Simulation summary

crystal & symmetry & functional & remark & result & experimental value \\
\hline
CaTe2O5 & P21/c & DFT-r2SCAN & - & volume 17.1 Å^3/atom & volume = 16.87 Å³/atom (293 K, diffraction) \\
La2Pt3Au4 & Fmmm & DFT-r2SCAN & - & product of resistivity and electron mean free path along the least favourable axis 25.8 ×10⁻¹⁶ Ω m² & - \\
monoclinic PrSc3(BO3)4 & - & r2SCAN shifted to the HSE06 gap & 4f levels left out & lowest photon energy with direct absorption coefficient α_dir ≥ 1 μm⁻¹ 6.63 eV; calculated onset energy in excess of the band gap E_g 0.17 eV; lowest photon energy with direct absorption coefficient α_dir ≥ 10 μm⁻¹ 6.94 eV; direct absorption coefficient at 589 nm 0.00 per μm; η_max of an ideal 0.5 μm thick solar cell (direct transitions only) 0.0 % & - \\
Pt(111)/baddeleyite-type ZrO2(001) stack & - & r2SCAN+rVV10 & - & metal–substrate distance 1.71 Å & - \\